Calculated properties

With r²SCAN, we obtain for Pt2HfSn [Cmcm] a number of electrons in occupied 5p states per Sn atom of 2.7 and a tin 5p band centre (filled states only, Fermi level at zero) of -3.84 eV.

With Boltzmann equation in PET-MAD, on a structure that the potential relaxed and DFT didn't, we obtain for Ag2InGaTe2Se2 [C2] (temperature: 300) an average κL at 300 K (MLIP, BTE) of 0.90 W m-1 K-1, a BTE-calculated κ_latt in the direction of easiest heat flow at 300 K (ML interatomic potential) of 1.00 W m-1 K-1, a phonon thermal conductivity κph in the direction where it is lowest, from the Boltzmann equation with an ML potential at 300 K of 0.84 W m-1 K-1, a ratio of largest to smallest principal lattice thermal conductivity at 300 K from the phonon Boltzmann equation with a machine-learnt potential of 1.20, a mean phonon thermal conductivity κph at 300 K for isotopically pure material (Boltzmann transport, machine-learned force field) of 0.90 W m-1 K-1 and an average phonon linewidth as a percentage of frequency at 300 K from a BTE calculation with a machine learning potential (MLP) of 4.90 %.

Calculations on YCuSi [P6_3/mmc] with r²SCAN yield a superconducting critical temperature Tc at μ* = 0.10 of 0.15 K and a superconducting critical temperature Tc at μ* = 0.16 of 0.00 K.

With r²SCAN, we obtain for YbCuBi [P63mc] a g(EF) of 0.18 per eV per atom.

Calculations on K4Mg2PbSn [Amm2] with r²SCAN yield a calculated band gap Eg of 0.2 eV.

With r²SCAN, we obtain for La3Cd deposited on a-ZrO2 (remark: a learned potential made the glass; this method failed a lab check: effective work function on HfO₂) an effective work function of 3.589 eV.

With r²SCAN, we obtain for ScZrNi2Sn2 [R3m] a CIE L* of 71, a CIELAB a* (+ red, − green) of 4, a colour coordinate b* of -5 and a colour coordinate C* (CIELAB) of 7.

With r²SCAN, we obtain for Mg6Au5As [Immm] an ε1 at 633 nm of -22 and an imaginary part of the relative permittivity at 633 nm of 17.

With r²SCAN, we obtain for LiGaSiO4 [Pna2_1] a highest thickness-shear piezoelectric coupling K² of 6.4 %, a thin-film piezo coefficient e31f (max.) of 0.41 C m⁻² and a maximum energy harvesting figure of merit of 3.5 GPa.

With r2SCAN+U and HSE06, we obtain for CsV(SO4)2 [P-3] an ion-clamped dielectric constant of 2.63, a lattice contribution to the static dielectric constant of 3.78, a n of 1.62, a Δn of 0.041, a below-gap reflectance of 0.056 and an αe of 15.4 Å³ per formula unit.

Calculations on Cl_O in PbB4O7 [Pmn2_1] (site 2a at 0 0.76 0.39) with r2SCAN with HSE06 band edges (remark: further charges may be stable) yield a N_unpaired (q = +1) of 0.00 and a N_unpaired (q = 0) of 1.

With rVV10, we obtain for a sheet of WSTe [Pmma] (3 layers) a cleaving energy of 0.5 J/m^2.

Calculations on Pt2PdB [Imma] with GGA-PBEsol yield an average volume per atom of 13 Å3/atom.

With MS2, we obtain for AlAuB4 [P6/mmm] (at 6 GPa) an average volume per atom of 9 Å3/atom.

Calculations on valence-band holes in AlB2-type ZrB2 [P6/mmm] with r2SCAN + spin-orbit coupling (remark: The undoped crystal's own electrons and holes change the coefficient by 10 μV/K or more up to 10²¹ per cm³ at 300 K, up to 10²¹ at 600 K and up to 10²¹ at 900 K, and the second set's often at heavier doping and lower temperature too. Those values, of which some even have their sign reversed, hang on the overlap, and on giving electrons and holes the same relaxation time. r2SCAN can close a real gap. HSE06 gives these bands no gap) yield a S at carrier concentration 1e+18 cm⁻³ and T = 600 K of -23 μV K⁻¹, a S at carrier concentration 1e+19 cm⁻³ and T = 600 K of -23 μV K⁻¹, a S at carrier concentration 1e+20 cm⁻³ and T = 600 K of -23 μV K⁻¹ and a S at carrier concentration 1e+21 cm⁻³ and T = 600 K of -26 μV K⁻¹.

Calculations on Ir3Co [I4/mmm] with PBEsol+DMFT yield a largest long-lived d-shell local moment in the paramagnetic state of 0.487 Bohr magnetons, a maximum short-time (τ = 0) d-shell moment of 1.563 Bohr magnetons and a quasiparticle mass renormalisation of 1.341.

Calculations on C2H6SeSCl2 [P21] with HSE yield a calculated min. direct gap of 3.88 eV.

With r²SCAN, we obtain for PdCuSn4 [I4/mcm] a spectral extent of optical hyperbolicity of 0.00 eV and an absorptive part ε2 of the interband dielectric function averaged from 800 to 2500 nm of 74.

With HSE06+D3, we obtain for cubic CdTe [F-43m] an average volume per atom of 33 Å3/atom. Experimentally, it has a volume of 34.01 Å³/atom (diffraction).

With HSE, we obtain for the Si_In-C_O associate in bixbyite In2O3 [Ia-3] (remark: the host may rearrange around C_O–Si_In(+7); C_O–Si_In(+7) may not be converged; C_O(+6) may not be converged) a binding energy for Fermi level at the host's own trapped hole's level (positive means attraction) of -0.20 eV.

With r2SCAN+rVV10, we obtain for the ordered ZnTe0.8S0.2 (152) surface [Imm2] (top layer Zn, then Zn3Te4S, from the bulk band edges) a VBM depth below vacuum of 5.3 eV.

With r²SCAN, we obtain for Vac_Al^× in VCr2AlB4 [Pmmm] (32-atom cell) a DOS near EF (about ±0.4 eV) of 0.480 states/eV per atom.

With r2SCAN+rVV10, we obtain for sulvanite-type Cu3TaSe4 [P-43m] a heat of formation of -0.6 eV per atom.

With LDA, we obtain for InGeCrF6 [P3] (-1.5% uniaxial strain along [11-20]) a maximum atom-resolved spin moment of 2.696 Bohr magnetons.

Calculations on PrB6 [Pm-3m] with AM05 yield an average volume per atom of 10 Å3/atom. Experimentally, PrB6 (Pm-3m) has a volume of 10.00 Å³/atom (diffraction).

With HSE, we obtain for the (010) surface of Zn3GeF8 [Cm] (ending in Zn3GeF8 over Zn3GeF8, from the bulk band edges) an E_vac − E_CBM of 2.4 eV.

With HSE, we obtain for hexagonal ZrO (+5.4% shear strain between [0001] and [1-100]) a DOS near EF (about ±0.2 eV) of 0.018 states/eV per atom, an elastic strain energy of 16.77 meV atom⁻¹ and a stress in shear of 7.815 GPa.

Calculations on TiCr2Si6 [C222] with r²SCAN yield a ρλ figure of merit along the worst transport axis of 36.3 ×10⁻¹⁶ Ω m² and a current spin polarization of -89 %.

Calculations on MgLa4Cu [P4/mmm] with PET-MAD-S 1.6 (machine-learned potential) (remark: doubtful: it relaxed to a cell whose proportions differ from the given one's by over 8%) yield a heat of formation of -0.1 eV per atom.

With HSE06 + spin-orbit coupling, we obtain for ordered InSe0.25S0.75 [Pmn2_1] a σ/τ at zero doping and T = 900 K of 0.0010 ×10¹⁸ per Ω m s.

Calculations on LaAgW2O8 [C2/m] with r²SCAN yield an energy separation between the two highest valence bands of 0.03 eV.

Calculations on Hf2CoRh [P4/mmm] with r2SCAN-L yield an average volume per atom of 16 Å3/atom.